{"formula": "CuAg2C3N3Se3", "sg": "#8", "xc": "PBEsol", "energy of formation [eV/atom]": 0.34}
{"formula": "In7As5Sb2", "sg": "#119", "xc": "PET-OMat-S (machine-learned potential)", "energy of formation [eV/atom]": -0.19}
{"formula": "Nd4SbTe3", "sg": "#139", "xc": "r2SCAN+rVV10", "energy of formation [eV/atom]": -1.65}
{"formula": "VMoSiC3", "sg": "P3m1", "xc": "PET-OMat-S (machine-learned potential)", "energy of formation [eV/atom]": 0.18}
{"formula": "BaSr3Au4Sb4", "sg": "C2/m", "xc": "r2SCAN+SOC", "remark": "doubtful: it includes the strain energy of another functional's geometry", "energy of formation [eV/atom]": -1.03}
{"formula": "NbVFe4", "sg": "#216", "xc": "r²SCAN", "energy of formation [eV/atom]": 0.02}
{"formula": "Y3Al3V2O12", "sg": "#230", "xc": "r2SCAN+U", "energy of formation [eV/atom]": -3.44}
{"formula": "LiMgPtSb", "sg": "#216", "xc": "r2SCAN+rVV10", "energy of formation [eV/atom]": -0.65}
{"formula": "Y2Co3Sn5", "sg": "#36", "xc": "r²SCAN", "energy of formation [eV/atom]": -0.30}
{"formula": "Ag2MnBr6", "sg": "#58", "xc": "r2SCAN+U+rVV10", "energy of formation [eV/atom]": -0.59}
{"formula": "La3Co4P4", "sg": "#71", "xc": "r²SCAN", "energy of formation [eV/atom]": -0.97}
{"formula": "LaCo3CuC", "sg": "#191", "xc": "PBEsol", "energy of formation [eV/atom]": -0.21}
{"formula": "Nb4AlC2", "sg": "#63", "xc": "r²SCAN", "energy of formation [eV/atom]": -0.55}
{"formula": "BaRuVO6", "sg": "#149", "xc": "r²SCAN", "energy of formation [eV/atom]": -2.18}
{"formula": "Pd8ZnIn2", "sg": "#12", "xc": "WC", "remark": "doubtful: it includes the strain energy of another functional's geometry", "energy of formation [eV/atom]": -0.40}
{"formula": "La2InSi", "sg": "#123", "xc": "r2SCAN+D3(BJ)", "energy of formation [eV/atom]": -0.64}
{"formula": "Sc2CoZn", "sg": "#225", "xc": "r²SCAN", "energy of formation [eV/atom]": -0.33}
{"formula": "KAmNb4O12", "sg": "#38", "xc": "r²SCAN", "energy of formation [eV/atom]": -2.89}
{"formula": "lanthanum nickel manganite (La2NiMnO6)", "sg": "#14", "xc": "r2SCAN+U", "energy of formation [eV/atom]": -2.84}
{"formula": "bismuth thiophosphate (BiPS4)", "sg": "#73", "xc": "rVV10", "energy of formation [eV/atom]": -0.33}
{"formula": "silver diphosphide (AgP2)", "sg": "#14", "xc": "r²SCAN", "energy of formation [eV/atom]": -0.05, "experimental value": "formation enthalpy -10.7 kcal/mol, or -0.155 eV/atom (298 K)"}
{"formula": "Y7TaPd40Sn8", "sg": "#139", "xc": "PBEsol", "energy of formation [eV/atom]": -0.68}
{"formula": "BaMg2In4Al", "sg": "#166", "xc": "r²SCAN", "energy of formation [eV/atom]": -0.22}
{"formula": "Y2ZnRuO6", "sg": "#14", "xc": "r²SCAN", "energy of formation [eV/atom]": -2.59}
{"formula": "La8BiGa15O36", "sg": "#8", "xc": "r2SCANh", "energy of formation [eV/atom]": -2.56}
{"formula": "GaB2NSb2", "sg": "P3m1", "xc": "HSE06", "remark": "doubtful: it includes the strain energy of another functional's geometry", "energy of formation [eV/atom]": 0.17}
{"formula": "marcasite-type ruthenium diantimonide", "sg": "#58", "xc": "BLYP", "energy of formation [eV/atom]": -0.09, "experimental value": "formation enthalpy -50.39 kJ/mol (powder, high-temperature direct synthesis calorimetry)"}
{"formula": "TiCoB2", "sg": "#14", "xc": "PET-OMat-S (machine-learned potential)", "energy of formation [eV/atom]": -0.56}
{"formula": "dicalcium nitride (Ca2N)", "sg": "#227", "xc": "r²SCAN", "energy of formation [eV/atom]": -0.88}
{"formula": "Sc2Ir5B4", "sg": "Fmmm", "xc": "r²SCAN", "energy of formation [eV/atom]": -0.73}
{"formula": "Si2PNCl2", "sg": "P3", "xc": "r²SCAN", "energy of formation [eV/atom]": -0.88}
{"formula": "MnPt5Bi", "sg": "#123", "xc": "r²SCAN", "energy of formation [eV/atom]": -0.33}